Ta2AlC MAX phase (P63/mmc) by DFT-r2SCAN => V/N 14.3 A^3/atom
PrCoO₃ (Pnma) by r2SCAN+U => V/N 11.4 A^3/atom; vs measured: volume 10.89 Å³/atom (diffraction)
BaScTe₃ (Pnma) by r2SCAN+rVV10 => V/N 33.1 A^3/atom
NaCuSnCl₆ (P3̄1c) by r2SCAN+rVV10 => V/N 23.4 A^3/atom
Ga₄BSb₅ (Imm2) by BLYP => V/N 29.7 A^3/atom
Au (Cmcm) by DFT-PBEsol => V/N 17.0 A^3/atom; vs measured: Au (Fm-3m): volume 16.88 Å³/atom (293 K, diffraction)
Ir₃Si₂ (P3̄m1) by DFT-r2SCAN => V/N 14.1 A^3/atom
BiScSbO₆ (P3̄1c) by DFT-r2SCAN => V/N 12.9 A^3/atom
MnFe₂ (Cmcm) by DFT-r2SCAN => V/N 12.8 A^3/atom
LiUTiSe4 (Imma) by DFT-r2SCAN => V/N 25.2 A^3/atom
NaSbO₂(OH)₂ (C2/m) by r2SCAN+rVV10 => V/N 10.9 A^3/atom
BaTiSeS₂ (P4/mmm) by DFT-r2SCAN => V/N 23.6 A^3/atom
Cu₂Hf₂O₅ (P1̄) by DFT-r2SCAN => V/N 13.3 A^3/atom
Ni₂Pd₂GeSi (P4mm), superlattice with a 1 + 1 repeat by DFT-r2SCAN => V/N 14.3 A^3/atom
C₆HBr₂N₃O₆ (C2) by PET-MAD-S 1.6+D3(BJ) (machine-learned potential) => V/N 14.0 A^3/atom; vs measured: volume 14.61 Å³/atom (296 K, diffraction)
WIr₂ (Pnma) by DFT-r2SCAN => V/N 14.6 A^3/atom
TaRu (Cmcm) by MACE-MPA-0 (machine-learned potential) => V/N 16.3 A^3/atom; vs measured: TaRu (P4/mmm): volume 15.79 Å³/atom (diffraction)
Ag₂Al₂STe₃ (P1) by DFT-r2SCAN => V/N 28.0 A^3/atom
Ba₂Bi₂O₂Te₃ (C2/m) by DFT-PBEsol => V/N 29.3 A^3/atom
TaPt (P4/nmm) by EAM (force field) (remark: doubtful: it relaxed to a cell whose proportions differ from the given one's by over 8%) => V/N 17.2 A^3/atom
La2Sn2O7 (Fd-3m) by DFT-HSE06 => V/N 13.9 A^3/atom
Ti4Sb2AsP (P-3m1) by DFT-r2SCAN => V/N 18.6 A^3/atom
Ba₂PtIn (Amm2) by DFT-r2SCAN => V/N 35.3 A^3/atom
BiCu₂Te₃ (Cc) by r2SCAN+rVV10 => V/N 28.9 A^3/atom
NpNbO4 (C2/c) by r2SCAN+U => V/N 13.5 A^3/atom
CoNi₂B₂ (Pnnm) by DFT-r2SCAN => V/N 8.3 A^3/atom
LaCoGe (Pnma) by DFT-r2SCAN => V/N 19.7 A^3/atom; vs measured: LaCoGe (P4/nmm): volume 20.60 Å³/atom (diffraction)
Y3Mg3RhCuAl (P-6) by DFT-r2SCAN => V/N 22.0 A^3/atom
La₆YAg₂ (C2/m) by DFT-r2SCAN => V/N 32.7 A^3/atom
LiMgHgSb (F4̄3m) by WC => V/N 20.9 A^3/atom
Gd₃AlO (P4̄m2), at 1.5 GPa by DFT-PBEsol => V/N 20.8 A^3/atom
Ag₃Au₄Sn (I4/mmm) by DFT-r2SCAN => V/N 18.1 A^3/atom